DFT results

Crystal & Symmetry & Case & Functional & Remark & Result & lab value \\
\hline
RuPoBr6 & P-31c, No. 163 & - & PET-MAD, harmonic, on a structure that the potential relaxed and DFT didn't & - & first phononic band gap edge ratio from a machine-learned interatomic potential (upper/lower, 1 when there is no gap) 1.29; zero-point energy from a machine-learned potential 20.8 meV atom⁻¹; vibrational entropy at 298 K by a learned potential 368.8 J/(mol K) & - \\
Ta2NbB4 & Immm, No. 71 & - & PBEsol+DMFT & - & Sommerfeld constant 4.480 mJ/(mol K²) & - \\
Pt2PdSn & P4/mmm, No. 123 & - & PBEsol+DMFT & - & Sommerfeld constant 1.608 mJ/(mol K²) & - \\
Y5SbSe5 & C2/m, No. 12 & - & r2SCAN+rVV10 & - & energy above hull (E_hull) 26 meV atom⁻¹; cohesive energy per atom 5.46 eV per atom; DOS(EF) 0.30 per eV per atom; bare Sommerfeld coefficient 7.7 mJ/(mol K²); crystallographic density Dx 5.42 g/cm^3; formation energy per atom including spin-orbit coupling -2.005 eV per atom & - \\
amorphous Ge23Te66Se11 (at.%) & - & - & r2SCAN+rVV10 & a learned potential made the glass & phonon entropy Sph (T = 300 K) 5.68 k_B per atom; phonon zero-point energy 20.7 meV atom⁻¹ & - \\
CuAu-type InGaP2 & - & - & r2SCAN & - & molar heat capacity at constant volume at 50 K 24.0 J/(mol K); molar heat capacity at constant volume at 100 K 48.8 J/(mol K); molar heat capacity at constant volume at 200 K 78.0 J/(mol K); molar heat capacity at constant volume at 298 K 88.8 J/(mol K); molar heat capacity at constant volume at 600 K 96.8 J/(mol K); molar heat capacity at constant volume at 1000 K 98.8 J/(mol K) & - \\
arsenopyrite-type RuSbS & - & - & r2SCAN & - & equilibrium volume at room temperature 18.64 A^3/atom; theoretical density at a temperature of 300 K 7.57 g/cm^3; static bulk modulus 143 GPa; bulk modulus (0 K) 140 GPa; bulk modulus (300 K) 138 GPa; heat capacity Cp at room temperature 67.5 J/(mol K) & density 7.76 g/cm³ (arsenopyrite type, 298 K, X-ray density) \\
MnFeIrGa & F-43m, No. 216 & - & r2SCAN & - & energy above hull (E_hull) 69 meV atom⁻¹; cohesive energy per atom 4.75 eV per atom; DOS(EF) 0.46 per eV per atom; bare Sommerfeld coefficient 4.32 mJ/(mol K²); crystallographic density Dx 11.66 g/cm^3; formation energy per atom including spin-orbit coupling -0.280 eV per atom & - \\
V2Ru2PtAu3 & Fmmm & - & PBEsol+DMFT & - & Sommerfeld constant 52.984 mJ/(mol K²) & - \\
(10-10) Nb2ZnAl3 surface & P63/mmc, No. 194 & thickness t = 4.4 Å & PBEsol+DMFT & - & Sommerfeld constant 22.680 mJ/(mol K²) & - \\
Sr4PBr5 & C2/m, No. 12 & - & r2SCAN+rVV10 & - & molar heat capacity at constant volume at 50 K 123 J/(mol K); molar heat capacity at constant volume at 100 K 197 J/(mol K); molar heat capacity at constant volume at 200 K 234 J/(mol K); molar heat capacity at constant volume at 298 K 242 J/(mol K); molar heat capacity at constant volume at 600 K 248 J/(mol K); molar heat capacity at constant volume at 1000 K 249 J/(mol K) & - \\
γ-MgAgSb & - & - & r2SCAN+rVV10 & - & lattice vibrational entropy at 50 K 19.2 J/(mol K); lattice vibrational entropy at 100 K 48.9 J/(mol K); lattice vibrational entropy at 200 K 92.4 J/(mol K); lattice vibrational entropy at 298 K 120.6 J/(mol K); lattice vibrational entropy at 600 K 171.9 J/(mol K); lattice vibrational entropy at 1000 K 210.0 J/(mol K) & - \\
SnS2 & Fd-3m, No. 227 & - & r2SCAN & - & lowest Γ-point phonon frequency excluding acoustic modes (imaginary reported as negative) 63.94 1/cm; average linear thermal expansion coefficient at room temperature 9.035 ppm/K; Gruneisen gamma at room temperature 0.772; Cp (300 K) 68.40 J/(mol K); entropy S at T = 298.15 K 86.88 J/(mol K) & SnS2 (P-3m1): heat capacity 70.11 J/(mol K) (298.15 K, evaluated compilation); SnS2 (hexagonal, P-3m1): standard entropy 87.4 J/(mol K) (298 K) \\
La2SiO4(CO3) & P-1, No. 2 & - & r2SCAN & - & molar heat capacity at constant volume at 50 K 34 J/(mol K); molar heat capacity at constant volume at 100 K 88 J/(mol K); molar heat capacity at constant volume at 200 K 151 J/(mol K); molar heat capacity at constant volume at 298 K 186 J/(mol K); molar heat capacity at constant volume at 600 K 238 J/(mol K); molar heat capacity at constant volume at 1000 K 258 J/(mol K) & - \\
Y2AgSi3 & Imm2, No. 44 & - & r2SCAN & - & energy above hull (E_hull) 0.0 meV atom⁻¹; cohesive energy per atom 4.85 eV per atom; DOS(EF) 0.31 per eV per atom; bare Sommerfeld coefficient 4.38 mJ/(mol K²); crystallographic density Dx 5.15 g/cm^3 & - \\
Pd2SnTe & P21/c, No. 14 & - & r2SCAN & - & energy above hull (E_hull) 8 meV atom⁻¹; cohesive energy per atom 3.88 eV per atom; DOS(EF) 0.33 per eV per atom; bare Sommerfeld coefficient 3.12 mJ/(mol K²); crystallographic density Dx 8.98 g/cm^3; formation energy per atom including spin-orbit coupling -0.443 eV per atom & - \\
ScNiAs & Pnma, No. 62 & - & r2SCAN & - & energy above hull (E_hull) 0.0 meV atom⁻¹; cohesive energy per atom 4.94 eV per atom; DOS(EF) 0.05 per eV per atom; bare Sommerfeld coefficient 0.36 mJ/(mol K²); crystallographic density Dx 6.52 g/cm^3 & - \\
MgCu6In & Amm2, No. 38 & - & r2SCAN & - & energy above hull (E_hull) 69 meV atom⁻¹; cohesive energy per atom 3.46 eV per atom; DOS(EF) 0.31 per eV per atom; bare Sommerfeld coefficient 5.92 mJ/(mol K²); crystallographic density Dx 8.05 g/cm^3 & - \\
Sc2AlSi2 & C2/m, No. 12 & - & r2SCAN & - & energy above hull (E_hull) 69 meV atom⁻¹; cohesive energy per atom 4.87 eV per atom; DOS(EF) 0.33 per eV per atom; bare Sommerfeld coefficient 3.90 mJ/(mol K²); crystallographic density Dx 3.27 g/cm^3 & - \\
LaAg2TeO6 & P21/c, No. 14 & - & r2SCAN & - & energy above hull (E_hull) 72 meV atom⁻¹; cohesive energy per atom 4.34 eV per atom; DOS(EF) 0.21 per eV per atom; bare Sommerfeld coefficient 5.0 mJ/(mol K²); crystallographic density Dx 7.02 g/cm^3; formation energy per atom including spin-orbit coupling -1.431 eV per atom & - \\
Sc6FeZn5 & Immm, No. 71 & - & r2SCAN & - & energy above hull (E_hull) 32 meV atom⁻¹; cohesive energy per atom 3.35 eV per atom; DOS(EF) 0.65 per eV per atom; bare Sommerfeld coefficient 18.4 mJ/(mol K²); crystallographic density Dx 5.00 g/cm^3 & - \\
VCr2W3Pt6 & C2/m, No. 12 & - & PBEsol+DMFT & - & Sommerfeld constant 80.45 mJ/(mol K²) & - \\
NiPdGaF6 & C2/c, No. 15 & - & r2SCAN+U & - & lattice vibrational entropy at 50 K 22.5 J/(mol K); lattice vibrational entropy at 100 K 68.4 J/(mol K); lattice vibrational entropy at 200 K 155.7 J/(mol K); lattice vibrational entropy at 298 K 225.9 J/(mol K); lattice vibrational entropy at 600 K 369.0 J/(mol K); lattice vibrational entropy at 1000 K 480.6 J/(mol K) & - \\
Ta6NiRh5 & Immm, No. 71 & - & r2SCAN & - & energy above hull (E_hull) 45 meV atom⁻¹; cohesive energy per atom 7.07 eV per atom; DOS(EF) 0.72 per eV per atom; bare Sommerfeld coefficient 20.4 mJ/(mol K²); crystallographic density Dx 14.95 g/cm^3; formation energy per atom including spin-orbit coupling -0.444 eV per atom & - \\
Hf5CuSb3 & P63/mcm, No. 193 & - & r2SCAN & - & energy above hull (E_hull) 0.0 meV atom⁻¹; cohesive energy per atom 5.36 eV per atom; DOS(EF) 0.42 per eV per atom; bare Sommerfeld coefficient 8.82 mJ/(mol K²); crystallographic density Dx 12.16 g/cm^3; formation energy per atom including spin-orbit coupling -0.548 eV per atom & - \\
YSc4Pd5 & P4/mmm & - & r2SCAN & - & energy above hull (E_hull) 9 meV atom⁻¹; cohesive energy per atom 4.97 eV per atom; DOS(EF) 0.52 per eV per atom; bare Sommerfeld coefficient 12.3 mJ/(mol K²); crystallographic density Dx 7.17 g/cm^3 & - \\
RhPd2Cu5 & I4/mmm & - & r2SCAN & - & energy above hull (E_hull) 61 meV atom⁻¹; cohesive energy per atom 4.17 eV per atom; DOS(EF) 0.61 per eV per atom; bare Sommerfeld coefficient 11.52 mJ/(mol K²); crystallographic density Dx 10.34 g/cm^3 & - \\
Mg4RhAu & C2/m & - & r2SCAN & - & energy above hull (E_hull) 37 meV atom⁻¹; cohesive energy per atom 3.05 eV per atom; DOS(EF) 0.30 per eV per atom; bare Sommerfeld coefficient 4.32 mJ/(mol K²); crystallographic density Dx 6.17 g/cm^3; formation energy per atom including spin-orbit coupling -0.437 eV per atom & - \\
CaMg2Rh & Cmcm, No. 63 & - & r2SCAN & - & energy above hull (E_hull) 15 meV atom⁻¹; cohesive energy per atom 3.11 eV per atom; DOS(EF) 0.42 per eV per atom; bare Sommerfeld coefficient 4.00 mJ/(mol K²); crystallographic density Dx 3.58 g/cm^3 & - \\
MnPd8Zn2 & Immm, No. 71 & - & r2SCAN & - & energy above hull (E_hull) 73 meV atom⁻¹; cohesive energy per atom 3.87 eV per atom; DOS(EF) 0.51 per eV per atom; bare Sommerfeld coefficient 13.3 mJ/(mol K²); crystallographic density Dx 10.43 g/cm^3 & - \\
Cu3Sn with 3/30 of the Cu sublattice occupied by Ag and 5/10 of the Sn sublattice by Ga & - & - & r2SCAN & - & reaction volume change ΔV/V0 (elements → compound) -8.64 %; enthalpy of formation -0.0183 eV/atom; E(compound) − E(competing phases) 0.0424 eV/atom & - \\
Hg2Mo2O7 & P-1, No. 2 & - & r2SCAN & - & molar heat capacity at constant volume at 50 K 60 J/(mol K); molar heat capacity at constant volume at 100 K 113 J/(mol K); molar heat capacity at constant volume at 200 K 178 J/(mol K); molar heat capacity at constant volume at 298 K 212 J/(mol K); molar heat capacity at constant volume at 600 K 253 J/(mol K); molar heat capacity at constant volume at 1000 K 266 J/(mol K) & - \\